Calculated properties

| Formula | Space group | System | Theory | Result | observed |
|---|---|---|---|---|---|
| KN3 | R-3m | - | HSE06 | calculated energy band gap 5.42 eV | - |
| titanium disulphide | - | freestanding sheet, two layers, turned 180°, S over Ti | LDA | electronic DOS in a window of about ±0.2 eV centered on the Fermi energy 0.172 states/eV per atom | - |
| CsCaI2Cl | No. 123 | - | HSE06 | calculated energy band gap 4.99 eV | - |
| HfTiS2Se2 | No. 10 | freestanding sheet, 1 layer | rVV10 | cleaving energy 0.40 J m-2 | - |
| ThIr3P | No. 107 | - | r²SCAN | total magnetic moment per atom 0.00 μB/atom | - |
| Li3Cu5Hf2S8 | No. 119 | - | PBE | mean atomic volume 20.2 Å³ per atom | - |
| CaNiPN | No. 129 | - | r²SCAN | ħω_p (r²SCAN) 3.64 eV; 300 K resistivity of 8-nm-wide square nanowires calculated with the r²SCAN functional 32.9 micro-ohm cm; ρ_ph(77 K) from Ziman's formula with r2SCAN 3.09 micro-ohm cm; r2SCAN phonon-limited TCR at 300 K 0.40 % per K; electron transport lifetime τ_tr at 300 K (Drude model, r2SCAN) 12.6 fs; ρ_max/ρ_min over crystal directions in r2SCAN 5.16 | - |
| BeSnP2 | I-42d | - | r²SCAN | density ρ 3.96 g/cc; formation energy with respect to competing phases 4 meV/atom | - |
| alpha-molybdenum diboride | - | at 5 GPa | PBEsol | lowest optical phonon frequency at Γ (imaginary shown as negative) 306.1 cm⁻¹ | - |
| defect chalcopyrite cadmium aluminum selenide | - | - | PBEsol+D3 | mean atomic volume 24.9 Å³ per atom | volume = 25.20 Å³/atom (diffraction) |
| KLiMg2As2 | No. 129 | - | r2SCAN+rVV10 | density ρ 2.94 g/cc; formation energy with respect to competing phases 14 meV/atom; cohesive energy 2.90 eV/atom | - |
| TaNiSi2 | No. 63 | - | PBE | total magnetic moment per atom 0.00 μB/atom | - |
| hexagonal magnesium diboride | - | -2.4% biaxial strain in the (11-20) plane, other dimensions held | r²SCAN | intrinsic resistivity at 300 K 5.2 micro-ohm cm | unstrained MgB2 (AlB2 type, P6/mmm): resistivity = 10 μΩ cm (300 K, clean sample) |
| rock-salt hafnium(IV) carbide | No. 225 | - | PBEsol | mean atomic volume 12.2 Å³ per atom | - |
| Ge2Bi2Te5 | No. 160 | +2.25% biaxial strain in the (0001) plane | rSCAN | directionally averaged hole effective mass (harmonic mean) 0.392 m₀ | - |
| KAlTe2 | No. 119 | - | HSE06 | calculated E_g^dir 2.23 eV | - |
| ZnCd3Te4 | P-43m | - | PBEsol | bulk modulus K 44 GPa | - |
| Th(PO4)Cl | No. 57 | - | r2SCAN+rVV10 | total magnetic moment per atom 0.00 μB/atom | - |
| Nd2O2Te | I4/mmm | - | r²SCAN | formation enthalpy -3.17 eV/atom | - |
| BaBiPo3 | P4/nmm | - | r2SCAN+rVV10 | formation enthalpy -0.81 eV/atom | - |
| sodium phosphanide | No. 136 | - | r²SCAN | density ρ 1.27 g/cc; cohesive energy 2.51 eV/atom | - |
| FeNiB2 | - | (010) thin film, about 9 Å thick (on the ordered crystal's own axes) | PBEsol | calculated energy band gap 0.00 eV | - |
| Re2Co3Be | P63/mmc | no spin | r²SCAN | calculated energy band gap 0.00 eV | - |
| Ni2CoTe2 | No. 5 | - | r²SCAN | total magnetic moment per atom 0.00 μB/atom | - |
| alpha-MgCl2 | R-3m | sheet, 3 layers | PBE+D3(BJ) | cleaving energy 0.21 J m-2 | - |
| LiCuPO4 | No. 82 | - | vdW-DF3-opt2 | density ρ 3.40 g/cc; formation energy with respect to competing phases 40 meV/atom | - |
| silicon(IV) oxide | No. 9 | at 3 GPa | r²SCAN | unit-cell edge length a 4.966 Å; lattice parameter b 8.163 Å; unit-cell edge length c 7.955 Å; density ρ 2.482 g/cc; average distance from each atom to its closest neighbor 1.603 Å; shortest O–X distance (X in the first shell) 1.596 Å | SiO2 (Cc): a = 18.54, b = 4.99, c = 23.83 Å (X-ray diffraction, on the paper's own axes); SiO2 (low tridymite (monoclinic), Cc) at ambient pressure: density = 2.27 g/cm³ (293 K) |
| AgAl | No. 198 | - | r²SCAN | electronic DOS in a window of about ±0.2 eV centered on the Fermi energy 0.234 states/eV per atom | - |
| fluorite-type cobalt disilicide | No. 225 | - | PW91 | electronic DOS in a window of about ±0.2 eV centered on the Fermi energy 0.340 states/eV per atom; mean carrier speed at the Fermi energy 7.490 10⁵ m/s | - |
| Tl2Cu3O4 | No. 12 | - | r2SCAN+rVV10 | largest local moment 0.56 μ_B; magnetization 0.00 T; energy by which FM order is favored over the best competing order -3 meV per magnetic atom | - |
| YSBr | No. 59 | - | r2SCAN+D4 | formation enthalpy -2.32 eV/atom | - |
| TiMoN | No. 109 | - | MACE-MPA-0 (machine-learned potential) | Voigt–Reuss–Hill shear modulus 92.92 GPa; E_VRH 246.3 GPa; elastic stiffness c11 483.5 GPa; elastic stiffness c12 163.9 GPa; elastic stiffness c13 189.6 GPa; elastic stiffness c33 223.6 GPa | - |